DFT results

compound	space group	lab value	method	enthalpy of formation [eV per atom]
orthorhombic SiSe2	Ibam	formation enthalpy = -180 kJ/mol, or -0.61 eV/atom (298 K, thermochemical tables)	r²SCAN+D4	-0.50
KIrTe2	R-3m	-	r²SCAN+rVV10	-0.62
NaAcO$_{2}$	I4$_{1}$/amd	-	r2SCAN	-2.80
Heusler ScPd2In	Fm-3m	-	PET-OMAD-S (machine-learned potential)	-0.86
Sr$_{6}$MgH$_{12}$Br$_{2}$	P$\bar{3}$	-	r2SCAN	-0.88
TmHg$_{4}$Tl$_{3}$	Im$\bar{3}$m	-	r2SCAN	-0.12
CsNaTe	P4/nmm	-	r²SCAN+rVV10	-1.24
BaMgPF	P4/nmm	-	r2SCAN	-2.31
Ti2N2IBr	Pmm2	-	r²SCAN+D4	-1.52
Li3IrH	P-6m2	-	r2SCAN	-0.14
Ga$_{2}$OSe$_{2}$	Cm	-	r²SCAN+rVV10	-1.06
LiMgAs	F$\bar{4}$3m	-	HSE06	-0.85
KLaSiS$_{4}$	P2$_{1}$	-	r²SCAN+rVV10	-1.71
Cs$_{2}$Li$_{2}$SiO$_{4}$	P$\bar{1}$	-	r2SCAN	-2.33
PaRhP	P$\bar{6}$m2	-	r2SCAN	-1.30
K4LiNb3O10	P63mc	-	r2SCAN	-2.60
rhombohedral GeTe	-	formation enthalpy = -49.6 kJ/mol, or -0.257 eV per atom (at 298 K)	r2SCAN	-0.03
Rb2AgInCl6 double perovskite	Fm-3m	-	r²SCAN+rVV10	-1.69
NaMgAs	P4/nmm	-	HSE06	-0.73
Bi$_{3}$InO$_{5}$Te	Pc	-	r²SCAN+rVV10	-1.28
Er$_{3}$GaS$_{6}$	Cmc2$_{1}$	-	r2SCAN	-2.01
PdPtAgHg	I4/mmm	-	r2SCAN	-0.10
YCuO$_{3}$	Pnma	-	r2SCAN	-2.27
HgIn$_{2}$S$_{4}$	I$\bar{4}$2m	-	r2SCAN	-0.60
CoF$_{3}$	Ibam	CoF3 (hexagonal, R-3c): formation enthalpy = -789.9 kJ/mol (298 K)	HSE06	-2.25
Ca$_{2}$YNbO$_{6}$	P2$_{1}$/c	-	r²SCANh	-3.40
Eu$_{2}$SF$_{2}$	P$\bar{3}$m1	-	r2SCAN	-3.42
W$_{2}$CSi	P$\bar{6}$m2	-	PBEsol	-0.06
ThMnCoSb$_{2}$	I4/mmm	-	r2SCAN	-0.41
RbIrTe$_{2}$	R$\bar{3}$m	-	PBE	-0.49
Mn$_{2}$PtBe$_{2}$	I4/mmm	-	r²SCAN+rVV10	-0.32
Li$_{5}$BCH$_{2}$	P$\bar{6}$m2	-	r2SCAN	-0.31